According to PBEsol+DMFT, Mn2SiGe in P2_1 ((001) biaxial strain, ε = -1.6%) has a Sommerfeld coefficient γ of 23.976 mJ/(mol K²).
At the r2SCAN, quasi-harmonic to first order, at constant pressure, with the electrons' part, if any level, the molybdenum gallium boride Mo2GaB2 in Pmmn shows a CP (r²SCAN, T = 300 K) of 99.5 J/(mol K).
At the r²SCAN level, LaGaOS2 in Pbcm shows a CV at 50 K of 26.0 J/(mol K), a CV at 100 K of 60.0 J/(mol K), a CV at 200 K of 94.5 J/(mol K), a CV at 298 K of 108.0 J/(mol K), a CV at 600 K of 120.0 J/(mol K) and a CV at 1000 K of 123.0 J/(mol K).
At the GGA-PBEsol level, intermetallic W3Ti in Pm-3n shows a lowest zone-center optical phonon frequency (negative if imaginary) of 93.74 cm-1, a linear CTE α_avg (300 K) of 5.477 ppm/K, a Grüneisen parameter at 300 K of 1.700, a heat capacity at 300 K under constant pressure of 97.16 J/(mol K) and an entropy (298.15 K) of 134.96 J/(mol K).
According to r²SCAN, intermetallic Sr2PdPtZn in Imm2 has a formation energy relative to the convex hull of 0.0 meV/atom, a cohesive energy Ec of 3.70 eV/atom, a D(EF) of 0.45 per eV per atom, a band value of the electronic specific heat coefficient of 5.25 mJ/(mol K²), a calculated density of 7.61 g/cm3 and a ΔEf with SOC of -0.710 eV/atom.
According to GGA-PBEsol, the titanium platinum silicide TiPtSi in P-62m has a lowest zone-center optical phonon frequency (negative if imaginary) of 72.64 cm-1, a linear CTE α_avg (300 K) of 8.015 ppm/K, a Grüneisen parameter at 300 K of 1.944, a heat capacity at 300 K under constant pressure of 67.71 J/(mol K) and an entropy (298.15 K) of 83.64 J/(mol K).
In the lab, BaO (Fm-3m) shows a standard entropy of 70.4 J/(mol K) (298 K). At the GGA-PBEsol level, B8 BaO shows an entropy (298.15 K) of 67.88 J/(mol K).
At the r²SCAN level, intermetallic Zr3Nb2Sn3 in P6_3/mcm shows a formation energy relative to the convex hull of 4 meV/atom, a cohesive energy Ec of 5.47 eV/atom, a D(EF) of 0.66 per eV per atom, a band value of the electronic specific heat coefficient of 12.56 mJ/(mol K²), a calculated density of 7.93 g/cm3 and a ΔEf with SOC of -0.507 eV/atom.
At the r²SCAN level, intermetallic CrMnPtGa in F-43m shows a formation energy relative to the convex hull of 45 meV/atom, a cohesive energy Ec of 4.26 eV/atom, a D(EF) of 0.74 per eV per atom, a band value of the electronic specific heat coefficient of 6.96 mJ/(mol K²), a calculated density of 10.71 g/cm3 and a ΔEf with SOC of -0.441 eV/atom.
According to r2SCAN, harmonic, at constant volume, the sodium zinc bromide Na2ZnBr4 in Pnma has a harmonic heat capacity at 298 K by r2SCAN of 169.4 J/(mol K).
At the r²SCAN level, HfZr5N6 in C2/m shows a formation energy relative to the convex hull of 27 meV/atom, a cohesive energy Ec of 7.23 eV/atom, a D(EF) of 0.31 per eV per atom, a band value of the electronic specific heat coefficient of 8.9 mJ/(mol K²), a calculated density of 8.30 g/cm3 and a ΔEf with SOC of -1.930 eV/atom.
According to PBEsol+DMFT, intermetallic VRuIrGa in F-43m has a Sommerfeld coefficient γ of 19.960 mJ/(mol K²).
Experimentally, W0.25Ta0.75Se2 (alloy, CdCl2 type, R-3m) has a density of 8.79 g/cm³ (powder, X-ray density). According to r2SCAN+rVV10, Ta3WSe8 in Cm has a cohesive energy Ec of 5.44 eV/atom, a D(EF) of 0.16 per eV per atom, a band value of the electronic specific heat coefficient of 4.7 mJ/(mol K²), a calculated density of 8.63 g/cm3 and a ΔEf with SOC of -0.851 eV/atom.
At the r2SCAN+rVV10 level, Y5Te4S in I4/mmm shows a formation energy relative to the convex hull of 66 meV/atom, a cohesive energy Ec of 5.15 eV/atom, a D(EF) of 0.40 per eV per atom, a band value of the electronic specific heat coefficient of 9.4 mJ/(mol K²), a calculated density of 5.97 g/cm3 and a ΔEf with SOC of -1.667 eV/atom.
At the r²SCAN level, the calcium zinc gallium germanide Ca2Zn3GaGe4 in P-4m2 shows a formation energy relative to the convex hull of 59 meV/atom, a cohesive energy Ec of 3.03 eV/atom, a D(EF) of 0.15 per eV per atom, a band value of the electronic specific heat coefficient of 3.6 mJ/(mol K²) and a calculated density of 5.39 g/cm3.
Experimentally, CaCrO4 (I41/amd) has a linear thermal expansion coefficient of 20.6 10⁻⁶/K (powder, along c, 298 to 848 K, variable-temperature X-ray diffraction) and a standard entropy of 134 J/(mol K) (single crystal, 298 K). At the r²SCAN level, CaCrO4 in I41/amd shows a linear CTE α_avg (300 K) of 7.218 ppm/K, a linear thermal expansion coefficient perpendicular to the c axis at 300 K of 4.113 ppm/K, an αc at 300 K of 13.43 ppm/K, a Grüneisen parameter at 300 K of 0.780, a heat capacity at 300 K under constant pressure of 109.86 J/(mol K) and an entropy (298.15 K) of 119.04 J/(mol K).
At the PBEsol+DMFT level, intermetallic Mg4RhNi in P4/mmm shows a Sommerfeld coefficient γ of 5.772 mJ/(mol K²).
At the PBEsol+DMFT level, intermetallic CoNi2Zn in P4/mmm shows a Sommerfeld coefficient γ of 71.80 mJ/(mol K²).
According to a learned potential, harmonic, on a structure that the potential relaxed and DFT didn't, Mn3SiC in Cmcm has an upper-to-lower edge frequency ratio of the lowest phonon band gap (machine-learning potential, 1 if no gap) of 1.03, a vibrational zero-point energy calculated with a machine learning force field of 57.9 meV/atom and a MLIP vibrational entropy S_vib at 298 K of 105.5 J/(mol K).
According to PBEsol+DMFT, intermetallic MgMoAu2 in P4/mmm has a Sommerfeld coefficient γ of 5.804 mJ/(mol K²).
According to r2SCAN, quasi-harmonic to first order, at constant pressure, with the electrons' part, if any, Pr2Zr2O7 pyrochlore has a CP (r²SCAN, T = 300 K) of 227 J/(mol K).
According to r2SCAN+rVV10, CsAg2P2Se6 in P-1 has a formation energy relative to the convex hull of 32 meV/atom, a cohesive energy Ec of 3.13 eV/atom, a D(EF) of 0.52 per eV per atom, a band value of the electronic specific heat coefficient of 13.4 mJ/(mol K²) and a calculated density of 4.79 g/cm3.
At the PBEsol+DMFT level, intermetallic AgCo4Ni3 in P3m1 shows a Sommerfeld coefficient γ of 95.92 mJ/(mol K²).
According to PBEsol+DMFT, PdPtNi4B2 in Pm has a Sommerfeld coefficient γ of 15.152 mJ/(mol K²).